compound  space group  case  theory  remark  result  measured
LiNbO2  P63/mmc  at 300 K  r2SCAN  -  median speed (heat carriers along the worst direction) 3.2 km/s; median lifetime (heat carriers along the worst direction) 8.8 ps  -
Zr2MnIr2CuAl2  P-4m2, no. 115  -  r2SCAN  -  volume 15.8 Å³ per atom  -
AgIn3P2Te2  P-4m2, no. 115  conduction electrons  r2SCAN+SOC  The undoped crystal's own electrons and holes change the coefficient by 10 μV/K or more up to 10¹⁸ per cm³ at 600 K and up to 10¹⁹ at 900 K, and the second set's often at heavier doping and lower temperature too. Those values hang on the gap, and on giving electrons and holes the same relaxation time. r2SCAN usually makes a gap too narrow. HSE06 gives these bands a gap of 0.60 eV  highest power factor over relaxation time (300 K) 1.0 ×10¹⁰ W/(m K² s); highest power factor over relaxation time (600 K) 5.7 ×10¹⁰ W/(m K² s); highest power factor over relaxation time (900 K) 15 ×10¹⁰ W/(m K² s)  -
AgBiO(AsO4)  C2/c, no. 15  -  r2SCAN  -  electrons per atom (filled shells, Ag 4d) 9.9; band centre from the Fermi level (filled shells, Ag 4d) -1.59 eV; electrons per atom (filled shells, Bi 6s) 1.5; band centre from the Fermi level (filled shells, Bi 6s) -8.74 eV; electrons per atom (filled shells, Bi 6p) 1.2; band centre from the Fermi level (filled shells, Bi 6p) -5.23 eV  -
InAlAs (In fraction 0.875)/InP heterostructure, pseudomorphic on InAs0.0625P0.9375(001)  -  -  HSE06+SOC  -  electron barrier from the first layer into the second 0.292 eV; hole barrier from the first layer into the second 0.472 eV; calculated first layer's gap 0.598 eV; calculated second layer's gap 1.362 eV  -
Li2CeI6  P-31m, no. 162  -  r2SCAN+rVV10  -  hole mass (in the ab plane) 1.5 m_e; hole mass (along c) 1.9 m_e  -
RaPdO2  Cmcm, no. 63  -  r2SCAN  -  volume 18.6 Å³ per atom  -
L12 CrPt3  Pm-3m  +0.75% biaxial strain in the (001) plane  LAK  -  density of states within about 0.2 eV of the Fermi level 1.329 states/eV per atom; mean Fermi velocity 2.942 10⁵ m/s; spin polarisation near the Fermi level 48.88 %; largest spin moment on one atom 3.276 μB; energy relative to the unstrained cell 1.075 meV/atom; mean in-plane stress, positive in tension 1.641 GPa  unstrained CrPt3 (Pm-3m): ordered moment 2.88 μB (for Cr, polarized neutron diffraction)
Y8GaSn2  C2/m, no. 12  -  r2SCAN  -  plasma frequency 1.57 eV; rms Fermi velocity 1.76 ×10⁵ m/s; resistivity times mean free path 38.4 ×10⁻¹⁶ Ω m²; lowest plasma frequency 1.41 eV; highest plasma frequency 1.69 eV; resistivity times mean free path along best axis 34.7 ×10⁻¹⁶ Ω m²  -
ZnSnSbP  Cc  holes  HSE06+SOC  -  highest power factor over relaxation time (300 K) 5.2 ×10¹⁰ W/(m K² s); highest power factor over relaxation time (600 K) 20 ×10¹⁰ W/(m K² s); highest power factor over relaxation time (900 K) 41 ×10¹⁰ W/(m K² s)  -
Rb2Ba3Br8  C2/m  -  r2SCAN+rVV10  -  mean Bader charge (Rb) 0.87 e; mean Bader charge (Ba) 1.56 e; mean Bader charge (Br) -0.80 e  -
La2Au7Al12  P-3, no. 147  -  r2SCAN  -  calculated band gap 0.00 eV  -
ZrNH  F-43m, no. 216  -  TASK  -  calculated band gap 2.58 eV  -
Ba3LaInW2O12  R3m, no. 160  -  r2SCAN  -  formation energy -2.84 eV per atom  -
Pb4V2O4(Se2O5)(SeO3)4  Fdd2, no. 43  -  PBEsol  -  formation energy -1.30 eV per atom  -
ordered BeTe0.5S0.5  I-42d, no. 122  substitutional aluminum on the beryllium site, optimal growth conditions for forming the defect  r2SCAN with HSE06 band edges  -  formation energy with Fermi level at valence band top (charge +1) -0.98 eV; formation energy with Fermi level at valence band top (charge 0) 1.86 eV; formation energy with Fermi level at valence band top (charge -1) 4.78 eV  -
amorphous Na2Si2O5  -  V on Si's site, mean over sites  HSE06  this method missed its lab check; a learned potential made the glass; HSE06 spreads holes too much in silica  vertical level above valence band (charge -2 to -1) 3.10 eV; vertical level below conduction band (charge -2 to -1) 2.11 eV  -
rutile FeF2  -  -  PBEsol  -  spin moment of Fe 3.33 μB  ordered moment 4 μB (for Fe, 23 K)
ordered WSe0.5Te1.5  -  neutral tellurium on the selenium site in a sheet, 36-atom cell, chemical potentials of the pure elements  LDA  doubtful: it includes the strain energy of another functional's geometry  formation energy 0.64 eV  -
Sr2CuNiO3Se  P4/nmm, no. 129  -  PBEsol+DMFT  -  largest lasting moment of a d shell in the paramagnet 1.459 μB; largest instantaneous moment of a d shell 1.663 μB  -
AgFeS2  I-42d, no. 122  -  r2SCAN  -  rms displacement along one axis at 0 K (Ag) 0.055 Å; rms displacement along one axis at 0 K (Fe) 0.048 Å; rms displacement along one axis at 0 K (S) 0.055 Å  -
SrIBr2  C2/m, no. 12  -  r2SCAN+SOC  -  valence spin splitting 0.00 meV; valence spin splitting coefficient α 0.00 eV Å; conduction spin splitting 0.00 meV; conduction spin splitting coefficient α 0.00 eV Å  -
Ca3Am2Sb3O14  C2/m, no. 12  -  r2SCAN  -  calculated whole band gap of the insulating spin 3.33 eV  -
RbClO3  R3m, no. 160  -  r2SCAN  -  volume 17.3 Å³ per atom  volume 17.51 Å³/atom (diffraction)
La2Ta2O7F2  C2/m, no. 12  holes in the valence band  HSE06+SOC  -  highest power factor over relaxation time (300 K) 13 ×10¹⁰ W/(m K² s); highest power factor over relaxation time (600 K) 18 ×10¹⁰ W/(m K² s); highest power factor over relaxation time (900 K) 23 ×10¹⁰ W/(m K² s)  -
CePdIn2  Cmcm  -  r2SCAN  -  nearest neighbours (Pd–In) 2.80 Å; nearest neighbours (Ce–Pd) 3.03 Å  -
Ta2Si  Pnma, no. 62  neutral silicon on the tantalum site (9-fold site), 24-atom supercell  r2SCAN  -  density of states within about 0.4 eV of the Fermi level 0.346 states/eV per atom  -
SrZnO2(100)/MoSe2(0001) heterostructure, coincidence cell 2  -  -  r2SCAN+rVV10 with HSE06 band edges  -  valence offset (film less substrate) 0.279 eV; conduction offset (film less substrate) 2.73 eV  -
Rb2BeMnS4  Fddd, no. 70  -  r2SCAN+rVV10  -  mean Bader basin volume (Rb) 28.0 Å³; mean Bader basin volume (Be) 1.9 Å³; mean Bader basin volume (Mn) 11.1 Å³; mean Bader basin volume (S) 33.8 Å³  -
MgGa2Ge2  P-3m1, no. 164  -  r2SCAN  -  elastic constant (C11) 96.1 GPa; elastic constant (C12) 65.0 GPa; elastic constant (C13) 35.0 GPa; elastic constant (C33) 80.3 GPa; elastic constant (C44) 13.4 GPa; elastic constant (C14) -6.9 GPa  -
L12 ZrRh3  -  -  PBE  -  isotropic shear modulus 113 GPa; isotropic Young's modulus 287 GPa; isotropic Poisson's ratio 0.275; elastic constant C11 318 GPa; elastic constant C12 160 GPa; elastic constant C13 160 GPa  -
CoPt3  P4/mmm, no. 123  -  PET-OMat-S (machine-learned potential)  -  volume 14.5 Å³ per atom  CoPt3 (Pm-3m): volume 14.06 Å³/atom (diffraction)